DFT results

compound & space group & functional & formation energy [eV per atom] & experiment \\
\hline
Ba₄Zn₄Sn₁₉ & No. 217 & r²SCAN+rVV10 & -0.35 & - \\
TbPO4 & I41/amd & MS2 & -3.12 & formation enthalpy = -1969 kJ/mol (powder, 298.15 K, oxide-melt solution calorimetry) \\
Na₃GdI₂Br₄ & No. 5 & r²SCAN+rVV10 & -1.78 & - \\
CaTiF₅ & No. 15 & r²SCAN+U & -3.93 & - \\
Nb2Ni9Zn & P4/mmm & r2SCAN meta-GGA & -0.23 & - \\
Sc₄FePt & No. 123 & DFT (PBEsol) & -0.43 & - \\
IrGe & No. 194 & PET-MAD-S 1.6 (machine-learned potential) & -0.30 & IrGe (Pnma): formation enthalpy = -0.343 eV per atom (by direct synthesis calorimetry) \\
NaLi₂YBi₂ & No. 164 & r2SCAN meta-GGA & -0.78 & - \\